Zn<sub>5</sub>Ag<sub>2</sub>Ni (space group I4/mmm) by r²SCAN → ρ × λ (worst axis) 11.1 ×10⁻¹⁶ Ω m²
CoSeO3·2H2O (space group P21/c, no. 14) by HSE → magnitude of the largest Co magnetic moment within atomic spheres 2.63 μB
ML SnO in contact with Y(0001) by r2SCAN+rVV10 → unrelaxed separation energy per unit area 1.221 J/m^2, interlayer distance 2.783 Å, contact work function 3.313 eV, vacuum-level shift ΔE<sub>vac</sub> upon sheet adsorption 0.447 eV
C<sub>10</sub>H<sub>11</sub>BrClNO<sub>3</sub> (space group P2<sub>1</sub>) by r2SCAN+rVV10 → splitting of the top two valence bands 0.00 eV
Nb<sub>8</sub>Fe<sub>3</sub>MnO<sub>24</sub> (space group P1) by r2SCAN+U → electron band mass 6.50 m_0
ZnAu<sub>3</sub>Y<sub>4</sub> (space group Pmm2) by r²SCAN → calculated E<sub>g</sub> (with SOC) 0.00 eV
IrBa<sub>2</sub>O<sub>6</sub> (space group Fm-3m) by MACE-MPA-0 (machine-learned potential) → enthalpy of formation -1.7 eV/atom
AgRaTeF (space group P4/nmm) by r2SCAN+rVV10 → splitting of the top two valence bands 0.00 eV
ZnAu<sub>2</sub>Pt (space group P4/mmm) by HSE → calculated band-gap energy 0.0 eV
P-3m1 PdTe<sub>2</sub>(0001) on an I-43d Bi<sub>4</sub>Ge<sub>3</sub>O<sub>12</sub>(110) substrate by r2SCAN+rVV10 (remark: this method failed a lab check: work of separation) → work of separation per unit area 0.33 J/m^2
ordered Mg<sub>0.5</sub>Zn<sub>0.5</sub>Te (space group Pmc2<sub>1</sub>) by r2SCAN+rVV10 → K<sub>0</sub> 44 GPa
MgY<sub>3</sub>Ca<sub>3</sub>Se<sub>8</sub> (space group R-3m) by r2SCAN+rVV10 → d<sub>NN</sub>(Mg–Se) 2.79 Å, d<sub>NN</sub>(Y–Se) 2.86 Å, d<sub>NN</sub>(Ca–Se) 2.91 Å
Chevrel-phase Mo<sub>3</sub>Se<sub>4</sub> by r²SCAN → elastic constant C<sub>11</sub> 60.8 GPa, elastic constant C<sub>12</sub> 8.3 GPa, elastic constant C<sub>13</sub> 22.3 GPa, elastic constant C<sub>33</sub> 59.6 GPa, elastic constant C<sub>44</sub> 32.5 GPa, elastic constant C<sub>14</sub> 19.9 GPa
KNaOsF6 (space group P312) by HSE → calculated minimum direct band gap 2.34 eV
GaAu<sub>3</sub>Mg<sub>2</sub> (space group P-3m1) by r²SCAN → free-carrier plasma frequency 6.85 eV, √⟨v_F²⟩ 10.9 ×10⁵ m/s, ρ<sub>0</sub> × λ 11.9 ×10⁻¹⁶ Ω m², smallest principal plasma frequency 6.18 eV, Drude plasma energy (maximum over directions) 7.16 eV, resistivity × MFP along the best axis 11.0 ×10⁻¹⁶ Ω m²
BaMnP2O7 (space group P21/c) by r2SCAN+U → crystal density 3.93 g/cm3, energy above the convex hull of competing phases -6 meV per atom
Al<sub>3</sub>Ti<sub>2</sub>Hf (space group Cmmm) by r²SCAN → enthalpy of formation -0.4 eV/atom
NbNaO<sub>2</sub>F<sub>2</sub> (space group P2<sub>1</sub>/c), electrons as charge carriers by r2SCAN + spin-orbit coupling → thermoelectric power at 900 K and a carrier density of 1e+18 cm⁻³ -809 uV/K, thermoelectric power at 900 K and a carrier density of 1e+19 cm⁻³ -611 uV/K, thermoelectric power at 900 K and a carrier density of 1e+20 cm⁻³ -412 uV/K, thermoelectric power at 900 K and a carrier density of 1e+21 cm⁻³ -212 uV/K
CoMnSi (space group Pnma) by GGA-PBEsol → average volume per atom 11 Å^3/atom [measured: volume = 12.27 Å³/atom (diffraction)]
Ga<sub>2</sub>AuPdZr<sub>2</sub> (space group P-6m2), 1/1 SL by HSE → calculated band-gap energy 0.0 eV
cristobalite-type BPO4 (space group I-4) by r²SCAN → elastic constant C<sub>11</sub> 159 GPa, elastic constant C<sub>12</sub> -38.8 GPa, elastic constant C<sub>13</sub> 50.9 GPa, elastic constant C<sub>33</sub> 178 GPa, elastic constant C<sub>44</sub> 70.7 GPa, elastic constant C<sub>66</sub> 60.9 GPa
Mn<sub>3</sub>Te<sub>4</sub> (space group C2/m) by r²SCAN → elastic constant C<sub>11</sub> 62.8 GPa, elastic constant C<sub>12</sub> 34.8 GPa, elastic constant C<sub>13</sub> 34.8 GPa, elastic constant C<sub>22</sub> 74.8 GPa, elastic constant C<sub>23</sub> 33.2 GPa, elastic constant C<sub>33</sub> 75.8 GPa
V<sub>5</sub>Pb<sub>2</sub>O<sub>12</sub> (space group P2/c) by HSE → calculated minimum direct band gap 3.35 eV, calculated E<sub>g</sub> (with SOC) 3.31 eV
GeAs<sub>2</sub>O<sub>7</sub> (space group P-1) by r²SCAN → electron band mass 0.46 m_0
C<sub>16</sub>H<sub>16</sub>CuN<sub>2</sub>O<sub>10</sub> (space group P-1) by r2SCAN+rVV10 → net spin moment 0.0 Bohr magnetons per atom
Ta<sub>3</sub>N<sub>5</sub> (space group Cmcm), point defect N<sub>i</sub> by r2SCAN with HSE06 band edges → (+1/0) defect level above the top of the valence band 1.02 eV, donor ionization energy (+1/0) 1.22 eV, acceptor ionization energy (0/-1) 2.14 eV, (0/-1) defect level below the bottom of the conduction band 0.10 eV, (-1/-3) defect level above the top of the valence band 2.16 eV, (-1/-3) defect level below the bottom of the conduction band 0.08 eV
TaMnBa<sub>2</sub>O<sub>6</sub>(001) surface (space group I4/mmm), top layer O, then 2 Ba, from the bulk band edges by HSE → surface EA 1.4 eV
TaTiScO<sub>6</sub> (space group P4<sub>2</sub>nm) by r²SCAN → calculated band-gap energy 2.8 eV
AlWMoNb (space group P4/mmm), 2/2 SL by GGA-PBEsol → density of electronic states g(E) within roughly 0.4 eV on either side of the Fermi level 0.833 states/eV per atom
ordered Sr<sub>2</sub>NBr<sub>0.2</sub>Cl<sub>0.8</sub> (space group R-3m) by r²SCAN → splitting of the top two valence bands 0.00 eV
sillenite Bi<sub>12</sub>SiO<sub>20</sub>, point defect Si<sub>i</sub> by r2SCAN with HSE06 band edges → number of unpaired spins in charge state +4 0.00, number of unpaired spins in charge state +2 0.00, number of unpaired spins in charge state +1 1
Pt3Bi2Te2 (space group C2/m) by r²SCAN → CIE 1976 lightness 82, a* value 1, CIELAB b* 3, C* (CIELAB color) 4